[PBEsol on HSE06 bands + SOC] CsGaPH [P3m1]: one-third of the trace of the electron mobility tensor at 300 K = 344.4 cm²/Vs, electron mobility in the ab plane at 300 K = 458.5 cm²/Vs, electron mobility along the c axis at 300 K = 116.1 cm²/Vs, directionally averaged hole mobility at 300 K = 41.20 cm²/Vs, μh in the basal plane at 300 K = 38.16 cm²/Vs, hole mobility parallel to c at T = 300 K = 47.28 cm²/Vs
[PBEsol on HSE06 bands + SOC] rocksalt cadmium sulfide [Fm-3m] (remark: doubtful): one-third of the trace of the electron mobility tensor at 300 K = 194.8 cm²/Vs, electron mobility along the stress direction at 300 K = 194.8 cm²/Vs, mean electron mobility transverse to the applied stress at 300 K = 194.8 cm²/Vs [lab value: CdS (P63mc): electron mobility = 250 cm²/(V s) (295 K)]